Calculated properties

[DFT (PBEsol)] tetragonal PtO: lowest zone-centre optic mode frequency (negative when imaginary) = 135.6 1/cm, coefficient of linear expansion at 300 K averaged over the three principal axes = 4.718 ×10⁻⁶ K⁻¹, α_⊥c(300 K) = 3.428 ×10⁻⁶ K⁻¹, α_c at 300 K = 7.297 ×10⁻⁶ K⁻¹, Grüneisen coefficient at a temperature of 300 K = 1.191, isobaric heat capacity C_p at T = 300 K = 38.00 J/(mol K)
[PET-OMAD-S (machine-learned potential)] Sc2RuAl (space group Fm-3m, cubic): lowest zone-centre optic mode frequency (negative when imaginary) = 132.8 1/cm, coefficient of linear expansion at 300 K averaged over the three principal axes = 10.43 ×10⁻⁶ K⁻¹, Grüneisen coefficient at a temperature of 300 K = 1.601, isobaric heat capacity C_p at T = 300 K = 92.92 J/(mol K), entropy S at T = 298.15 K = 119.44 J/(mol K)
[DFT (PBEsol)] LaNiSb (space group F-43m): lowest zone-centre optic mode frequency (negative when imaginary) = 124.5 1/cm, coefficient of linear expansion at 300 K averaged over the three principal axes = 12.93 ×10⁻⁶ K⁻¹, Grüneisen coefficient at a temperature of 300 K = 1.989, isobaric heat capacity C_p at T = 300 K = 74.31 J/(mol K), entropy S at T = 298.15 K = 120.00 J/(mol K), refractive index difference n_e − n_o = 0.000
[r2SCAN meta-GGA] MgTi3N (space group Pm-3m, cubic): lowest zone-centre optic mode frequency (negative when imaginary) = 196.4 1/cm, coefficient of linear expansion at 300 K averaged over the three principal axes = 7.112 ×10⁻⁶ K⁻¹, Grüneisen coefficient at a temperature of 300 K = 1.314, isobaric heat capacity C_p at T = 300 K = 107.45 J/(mol K), entropy S at T = 298.15 K = 111.00 J/(mol K)
[r2SCAN meta-GGA] BaGaSb (space group P3m1, trigonal): lowest zone-centre optic mode frequency (negative when imaginary) = 94.89 1/cm, coefficient of linear expansion at 300 K averaged over the three principal axes = 16.02 ×10⁻⁶ K⁻¹, Grüneisen coefficient at a temperature of 300 K = 1.448, isobaric heat capacity C_p at T = 300 K = 74.61 J/(mol K), entropy S at T = 298.15 K = 135.03 J/(mol K)
[DFT (PBEsol)] Hf2Ti2CN3 (space group Pmmm, orthorhombic): lowest zone-centre optic mode frequency (negative when imaginary) = 128.0 1/cm, coefficient of linear expansion at 300 K averaged over the three principal axes = 6.076 ×10⁻⁶ K⁻¹, Grüneisen coefficient at a temperature of 300 K = 1.720, isobaric heat capacity C_p at T = 300 K = 153.52 J/(mol K), entropy S at T = 298.15 K = 143.44 J/(mol K)
[r2SCAN meta-GGA] WC-type NbN (space group P-6m2), at 5 GPa: lowest zone-centre optic mode frequency (negative when imaginary) = 533.2 1/cm, coefficient of linear expansion at 300 K averaged over the three principal axes = 3.909 ×10⁻⁶ K⁻¹, α_⊥c(300 K) = 4.080 ×10⁻⁶ K⁻¹, α_c at 300 K = 3.569 ×10⁻⁶ K⁻¹, Grüneisen coefficient at a temperature of 300 K = 1.477, isobaric heat capacity C_p at T = 300 K = 36.24 J/(mol K) [expt.: NbN (fcc, Fm-3m) at ambient pressure: linear thermal expansion coefficient 10.1 10⁻⁶/K; NbN (phase not stated) at ambient pressure: linear thermal expansion coefficient 10.1 10⁻⁶/K (293 to 543 K), heat capacity 38.99 J/(mol K) (298.15 K)]
[DFT (PBEsol)] Sc3BPb (space group Pm-3m, cubic): lowest zone-centre optic mode frequency (negative when imaginary) = 110.2 1/cm, coefficient of linear expansion at 300 K averaged over the three principal axes = 9.289 ×10⁻⁶ K⁻¹, Grüneisen coefficient at a temperature of 300 K = 1.301, isobaric heat capacity C_p at T = 300 K = 110.00 J/(mol K), entropy S at T = 298.15 K = 145.75 J/(mol K)
[r2SCAN meta-GGA] Ti6PdIn (space group Pm-3, cubic): lowest zone-centre optic mode frequency (negative when imaginary) = 120.6 1/cm, coefficient of linear expansion at 300 K averaged over the three principal axes = 9.939 ×10⁻⁶ K⁻¹, Grüneisen coefficient at a temperature of 300 K = 1.625, isobaric heat capacity C_p at T = 300 K = 195.92 J/(mol K), entropy S at T = 298.15 K = 253.92 J/(mol K)
[DFT-LDA] MoMn2Si (space group Fm-3m, cubic): lowest zone-centre optic mode frequency (negative when imaginary) = 212.0 1/cm, coefficient of linear expansion at 300 K averaged over the three principal axes = 6.932 ×10⁻⁶ K⁻¹, Grüneisen coefficient at a temperature of 300 K = 1.962, isobaric heat capacity C_p at T = 300 K = 89.60 J/(mol K), entropy S at T = 298.15 K = 91.00 J/(mol K)
[r2SCAN meta-GGA] NiP2 (space group P2_1/c, monoclinic): lowest zone-centre optic mode frequency (negative when imaginary) = 146.0 1/cm, coefficient of linear expansion at 300 K averaged over the three principal axes = 8.453 ×10⁻⁶ K⁻¹, Grüneisen coefficient at a temperature of 300 K = 1.307, isobaric heat capacity C_p at T = 300 K = 63.57 J/(mol K), entropy S at T = 298.15 K = 64.11 J/(mol K) [expt.: NiP2 (C2/c): standard entropy 73.3 J/(mol K) (298 K); NiP2 (cubic pyrite type, Pa-3): heat capacity 66.96 J/(mol K) (ceramic, 303.64 K, calorimetry with 4He cooling)]
[r2SCAN meta-GGA] BaY3Pd (space group Pm-3m, cubic): lowest zone-centre optic mode frequency (negative when imaginary) = 26.97 1/cm, coefficient of linear expansion at 300 K averaged over the three principal axes = 7.043 ×10⁻⁶ K⁻¹, Grüneisen coefficient at a temperature of 300 K = 0.767, isobaric heat capacity C_p at T = 300 K = 127.25 J/(mol K), entropy S at T = 298.15 K = 247.50 J/(mol K)
[DFT (PBEsol)] geikielite (MgTiO3) (space group R-3): lowest zone-centre optic mode frequency (negative when imaginary) = 223.5 1/cm, coefficient of linear expansion at 300 K averaged over the three principal axes = 8.052 ×10⁻⁶ K⁻¹, Grüneisen coefficient at a temperature of 300 K = 1.389, isobaric heat capacity C_p at T = 300 K = 92.90 J/(mol K), entropy S at T = 298.15 K = 75.10 J/(mol K) [expt.: linear thermal expansion coefficient 9.2 10⁻⁶/K (313 to 673 K, commercial dielectric ceramic grade), heat capacity 91.88 J/(mol K) (298 K), standard entropy 74.6 J/(mol K) (geikelite, 298.15 K)]
[r2SCAN meta-GGA] Al3NPAs (space group Imm2, orthorhombic): lowest zone-centre optic mode frequency (negative when imaginary) = 112.7 1/cm, coefficient of linear expansion at 300 K averaged over the three principal axes = 4.317 ×10⁻⁶ K⁻¹, Grüneisen coefficient at a temperature of 300 K = 0.706, isobaric heat capacity C_p at T = 300 K = 120.54 J/(mol K), entropy S at T = 298.15 K = 120.54 J/(mol K)
[PET-OMAD-S (machine-learned potential)] 3R β-CuCNS (space group R3m, rhombohedral): lowest zone-centre optic mode frequency (negative when imaginary) = 117.2 1/cm, coefficient of linear expansion at 300 K averaged over the three principal axes = 7.571 ×10⁻⁶ K⁻¹, α_⊥c(300 K) = 16.01 ×10⁻⁶ K⁻¹, α_c at 300 K = -9.312 ×10⁻⁶ K⁻¹, Grüneisen coefficient at a temperature of 300 K = 0.525, isobaric heat capacity C_p at T = 300 K = 78.28 J/(mol K)
[PET-OMAD-S (machine-learned potential)] ordered GaP0.6As0.4 (space group I-4m2, tetragonal): lowest zone-centre optic mode frequency (negative when imaginary) = 61.37 1/cm, coefficient of linear expansion at 300 K averaged over the three principal axes = 4.021 ×10⁻⁶ K⁻¹, Grüneisen coefficient at a temperature of 300 K = 0.493, isobaric heat capacity C_p at T = 300 K = 45.14 J/(mol K), entropy S at T = 298.15 K = 60.94 J/(mol K)